First-principles data

zinc-blende ZnS (F-43m), -0.5% uniaxial strain along [111] by GW (G0W0@PBE) => computed smallest direct gap 3.355 eV [measured: unstrained ZnS (zinc blende, F-43m): band gap 3.68 eV (direct, bulk)]
Zr4S5Se3, sheet, +0.8% biaxial strain in its plane by LDA => computed smallest direct gap 0.732 eV
MgZnAl₄O₈ (F-43m, cubic) by PBEsol => computed smallest direct gap 4.369 eV
SnGeS₂Se₂ (Pm, monoclinic) by r2SCAN => computed smallest direct gap 0.636 eV
B₃N₂As (I-4m2, tetragonal), ε = -3% along [100], all other strain components zero by HSE06 => computed smallest direct gap 1.398 eV
rock-salt BaS (Fm-3m), +2.4% biaxial strain in the (001) plane, other dimensions held by PBEsol => computed smallest direct gap 2.152 eV [measured: unstrained BaS (NaCl type, Fm-3m): smallest direct gap 3.94 eV (single crystal, 2 K, direct gap at X point)]
ordered In₀.₅Al₀.₅N (P3m1, trigonal) by PBE0@PBE => computed smallest direct gap 2.568 eV [measured: In0.5Al0.5N (alloy, wurtzite, P63mc): optical gap 2.56 eV (film, sputtered on sapphire, degenerate n-type 10^20-10^21 cm-3, Burstein-Moss shifted)]
MgZnSSe (P3m1, trigonal), -1.5% (0001) biaxial strain, out-of-plane dimension fixed by PBE0@PBE => computed smallest direct gap 3.547 eV
hexagonal diamond Si (P63/mmc), +2.25% shear strain between [1-100] and [11-20] by RPBE => computed smallest direct gap 0.898 eV [measured: unstrained Si (Fd-3m): smallest direct gap 3.5 eV (approximate value)]
delafossite ScCuO₂ (R-3m, rhombohedral), +3% biaxial strain parallel to (10-10) by HSE03 => computed smallest direct gap 3.402 eV [measured: unstrained ScCuO2 (3-layer polytype, R-3m): optical gap 3.88 eV (powder, UV-vis absorption spectra)]
rock-salt NaBr (Fm-3m), +1% biaxial strain in the (111) plane by HSE06@PBE => computed smallest direct gap 5.220 eV [measured: unstrained NaBr (Fm-3m): band gap 7.1 eV]
In₂Ga₂P₃As (R3m, rhombohedral) by HSE06 => computed smallest direct gap 0.962 eV
wurtzite ZnSe by PBEsol => computed smallest direct gap 1.280 eV [measured: band gap 2.83 eV (wurtzite, 300 K)]
alpha-GeTe (R3m, rhombohedral), +0.8% biaxial strain parallel to (0001) by HSE06@PBE => computed smallest direct gap 1.037 eV
NaCl-type CaSe, +2% biaxial strain parallel to (001) by HSE06@PBE => computed smallest direct gap 4.111 eV [measured: unstrained CaSe (NaCl type, Fm-3m): smallest direct gap 4.9 eV (single crystal, 2 K, direct gap at X point)]
BN (Fm-3m, cubic) by revPBE+D3(BJ) => computed smallest direct gap 5.898 eV [measured: BN (hexagonal (layered), P63/mmc): smallest direct gap 6.42 eV (film, 300 K, photocurrent excitation spectroscopy)]
InP, uniaxially strained by +0.75% along [001] by HSE06 => computed smallest direct gap 1.254 eV [measured: unstrained InP (sphalerite, F-43m): band gap 1.35 eV (at Γ)]
wurtzite GaAs by RPBE (remark: doubtful: the gap is so narrow that the bands may be crossed or inverted) => computed smallest direct gap 0.058 eV [measured: GaAs (ZnS type, F-43m): band gap 1.35 eV (298 K)]
wurtzite BP (P63mc), +2% uniaxial strain along [0001] by GW (G0W0@PBE) => computed smallest direct gap 3.650 eV [measured: BP (F-43m): smallest direct gap 4.25 eV (film, photo- and electroreflectance)]
CdCl₂ (R-3m, rhombohedral), +1.2% biaxial strain parallel to (0001) by HSE06@PBE => computed smallest direct gap 4.816 eV [measured: unstrained CdCl2 (R-3m): band gap 6.4 eV (single crystal, near-normal-incidence reflectance)]
AlN, +2% biaxial strain parallel to (0001) by r2SCAN => computed smallest direct gap 4.508 eV [measured: unstrained AlN (wurtzite, P63mc): band gap 6.1 eV (0 K)]
wurtzite SiC, -2.25% biaxial strain parallel to (10-10) by GFN1-xTB (tight binding) => computed smallest direct gap 4.277 eV [measured: unstrained SiC (cubic, F-43m): smallest direct gap 6.0 eV (300 K)]
ScInN2 (R3m) by r2SCAN => computed smallest direct gap 1.754 eV
GaP by PBEsol => computed smallest direct gap 1.820 eV [measured: smallest direct gap 2.78 eV (298 K, at zone centre)]
NaLi₂Sb (Fm-3m, cubic), 5 GPa by r²SCAN0 => computed smallest direct gap 4.193 eV
B₂NP (P3m1, trigonal), uniaxially strained by +1.6% along [1-100] by HSE06@PBE => computed smallest direct gap 1.647 eV
ZrPCl (P-4m2, tetragonal), 0.5 GPa by GW (G0W0@PBE) => computed smallest direct gap 1.367 eV
Sc₂Te₃ (R-3m, rhombohedral), two-dimensional crystal, layer number N = 1 by HSE06 => computed smallest direct gap 1.892 eV
BaGeF₆ (R-3m, rhombohedral) by GW (G0W0@PBE) => computed smallest direct gap 10.15 eV
wurtzite CdS (P6₃mc, hexagonal) by PBEsol => computed smallest direct gap 1.082 eV [measured: band gap 2.4 eV (greenockite)]
AlBNP (P-6m2, hexagonal) by HSE06@PBE => computed smallest direct gap 0.785 eV
LiCuCl₂ (P3m1, trigonal) by PBE0 => computed smallest direct gap 3.351 eV